LiH (Fm-3m) (at 5 GPa) was studied in r2SCAN+D3(BJ), where its volume equals 7 Å³/atom. Measurements on LiH (Fm-3m) at ambient pressure find a volume of 8.16 Å³/atom (diffraction).
SnRuSr2O6 (I4/m) was studied in GGA-PBEsol, where its volume equals 13 Å³/atom.
Within GGA-PBE, zincblende ZnO is found to have a volume of 12 Å³/atom. Experimentally, ZnO (P63mc) has a volume of 11.80 Å³/atom (diffraction).
Within GGA-PBE, YCu2BS4 (I-42m) is found to have a volume of 17 Å³/atom.
Within r2SCAN+rVV10, ZnTl2Br4 (P42/mcm) is found to have a volume of 31 Å³/atom.
Within r²SCAN, Rb5Lu3F14 (P4/mnc) is found to have a volume of 19 Å³/atom.
Within r²SCAN, PdTe2 (P-3m1) is found to have a volume of 25 Å³/atom. Experiment gives PdTe2 (P-3m1) a volume of 23.90 Å³/atom (113 K, diffraction).
Within r²SCAN, NaHTe (R3m) is found to have a volume of 24 Å³/atom.
Within GGA-PBE, hexagonal LiO is found to have a volume of 8 Å³/atom. In the lab, it shows a volume of 8.37 Å³/atom (diffraction).
Within r2SCAN+D4, alpha-HfNI is found to have a volume of 24 Å³/atom.
VNbBa3O8 (R3m) was studied in r²SCAN, where its volume equals 17 Å³/atom.
post-perovskite CaTiO3 (Cmcm) was studied in HSE, where its volume equals 11 Å³/atom. As measured, CaTiO3 (Pnma) has a volume of 11.17 Å³/atom (diffraction).
V4Cs2O11 (C2) was studied in r2SCAN+rVV10, where its volume equals 15 Å³/atom.
Within r²SCAN, MoBeO4 (I-4) is found to have a volume of 19 Å³/atom.
Within GFN1-xTB (tight binding), InB3N4 (P-43m) (-0.75% biaxial strain in the (001) plane) is found to have a volume of 8 Å³/atom.
NbIn3Te4 (I-43m) was studied in r2SCAN+rVV10, where its volume equals 34 Å³/atom.
β-Li3N (P63/mmc) was studied in HSE, where its volume equals 8 Å³/atom. As measured, Li3N (P6/mmm) has a volume of 11.36 Å³/atom (diffraction).
ordered Ga0.5Al0.5Sb (C222) was studied in PBE+rVV10L, where its volume equals 24 Å³/atom.
Al2BP3 (P3m1) (-0.8% biaxial strain in the (0001) plane) was studied in PET-OMat-S (machine-learned potential), where its volume equals 18 Å³/atom.
AlB2-type MgB2 was studied in vdW-DF-cx, where its volume equals 10 Å³/atom. Measurements on it find a volume of 9.68 Å³/atom (diffraction).
Within GGA-PBE, Re5V3 (Cmmm) is found to have a volume of 14 Å³/atom.
Be3CaSr2Ge3 (P-6m2) was studied in r²SCAN, where its volume equals 21 Å³/atom.
ScLaO3 (P-6m2) (at 3 GPa) was studied in vdW-DF-C09, where its volume equals 18 Å³/atom. Measurements on ScLaO3 (Pnma) at ambient pressure find a volume of 13.31 Å³/atom (diffraction).
ordered Cs0.25K0.75H (Pm-3m) was studied in LDA, where its volume equals 23 Å³/atom.